Calculated properties

YSiBO5 (P31)
functional: DFT-r2SCAN
entropy of lattice vibrations at 50 K: 4.8 J/(mol K)
entropy of lattice vibrations at 100 K: 23.2 J/(mol K)
entropy of lattice vibrations at 200 K: 68.0 J/(mol K)
entropy of lattice vibrations at 298 K: 110.4 J/(mol K)
entropy of lattice vibrations at 600 K: 212.8 J/(mol K)
entropy of lattice vibrations at 1000 K: 304.0 J/(mol K)

europium(II) thiocyanate (Eu(SCN)2) (C2/c)
functional: DFT-r2SCAN
entropy of lattice vibrations at 50 K: 25.2 J/(mol K)
entropy of lattice vibrations at 100 K: 68.6 J/(mol K)
entropy of lattice vibrations at 200 K: 135.8 J/(mol K)
entropy of lattice vibrations at 298 K: 184.8 J/(mol K)
entropy of lattice vibrations at 600 K: 284.2 J/(mol K)
entropy of lattice vibrations at 1000 K: 364.7 J/(mol K)

Al2SrTe4 (I422)
functional: r2SCAN+rVV10
entropy of lattice vibrations at 50 K: 52.5 J/(mol K)
entropy of lattice vibrations at 100 K: 122.5 J/(mol K)
entropy of lattice vibrations at 200 K: 219.1 J/(mol K)
entropy of lattice vibrations at 298 K: 282.8 J/(mol K)
entropy of lattice vibrations at 600 K: 401.1 J/(mol K)
entropy of lattice vibrations at 1000 K: 489.3 J/(mol K)

sodium antimonite (NaSbO2) (C2/c)
functional: DFT-r2SCAN
molar heat capacity at constant volume at 50 K: 24.8 J/(mol K)
molar heat capacity at constant volume at 100 K: 46.8 J/(mol K)
molar heat capacity at constant volume at 200 K: 71.6 J/(mol K)
molar heat capacity at constant volume at 298 K: 83.6 J/(mol K)
molar heat capacity at constant volume at 600 K: 94.8 J/(mol K)
molar heat capacity at constant volume at 1000 K: 98.0 J/(mol K)

La4SiAsTe2 (P2/m)
functional: r2SCAN+rVV10
E above hull: 0.0 meV per atom
cohesive energy of the solid: 5.38 eV/atom
DOS at EF: 0.31 per eV per atom
bare electronic specific heat coefficient γ: 5.76 mJ/(mol K²)
D_calc: 5.94 g/cm³
formation enthalpy with spin-orbit coupling: -1.652 eV/atom

Au8Al3 with Ag on 3 of 32 Au sites and In on 5 of 12 Al sites
functional: DFT-r2SCAN
ΔV/V on formation from the elements: -3.49 %
formation energy relative to the pure elements: -0.222 eV/atom
E(compound) − E(competing phases): 0.0016 eV/atom

Ni3ZnY2 (R-3m)
functional: PBEsol+DMFT
γel: 9.558 mJ/(mol K²)

NiCuP (F-43m)
functional: DFT-r2SCAN
E above hull: 52 meV per atom
cohesive energy of the solid: 4.25 eV/atom
DOS at EF: 0.55 per eV per atom
bare electronic specific heat coefficient γ: 3.87 mJ/(mol K²)
D_calc: 6.77 g/cm³

Mn3P (I-4), +1.6% uniaxial deformation along [001], cell otherwise fixed
functional: PBEsol+DMFT
γel: 27.908 mJ/(mol K²)
measured: unstrained Mn3P (I-4): Sommerfeld coefficient 104 mJ/(mol K²)

B2 GaCo (Pm-3m)
functional: PBEsol+DMFT
γel: 3.716 mJ/(mol K²)

MoV3Nb (C2/m)
functional: DFT-r2SCAN
E above hull: 78 meV per atom
cohesive energy of the solid: 5.23 eV/atom
DOS at EF: 1.16 per eV per atom
bare electronic specific heat coefficient γ: 13.65 mJ/(mol K²)
D_calc: 7.69 g/cm³

Au4Cu8Ge (Pmm2)
functional: DFT-r2SCAN
E above hull: 90 meV per atom
cohesive energy of the solid: 3.70 eV/atom
DOS at EF: 0.31 per eV per atom
bare electronic specific heat coefficient γ: 9.5 mJ/(mol K²)
D_calc: 12.15 g/cm³
formation enthalpy with spin-orbit coupling: 0.041 eV/atom

Cu2Al3 (P-3m1)
functional: PET-OMAD-S (machine-learned potential)
298.15 K entropy: 140.25 J/(mol K)

amorphous Ni60Hf31Ta9
functional: DFT-r2SCAN
remark: a learned potential made the glass; some cells are partly ordered
electronic density of states at the Fermi energy: 0.71 per eV per atom
bare electronic specific heat coefficient: 2.0 ×10⁻⁴ k_B/K per atom

RbClO3 (R3m)
functional: DFT-r2SCAN
entropy of lattice vibrations at 50 K: 24.0 J/(mol K)
entropy of lattice vibrations at 100 K: 61.0 J/(mol K)
entropy of lattice vibrations at 200 K: 111.0 J/(mol K)
entropy of lattice vibrations at 298 K: 145.5 J/(mol K)
entropy of lattice vibrations at 600 K: 218.5 J/(mol K)
entropy of lattice vibrations at 1000 K: 278.0 J/(mol K)
measured: standard entropy 152 J/(mol K) (298 K)

glassy Ge17As10Te73
functional: r2SCAN+rVV10
remark: a learned potential made the glass
vibrational entropy at 300 K: 5.81 k_B per atom
ZPE: 19.5 meV per atom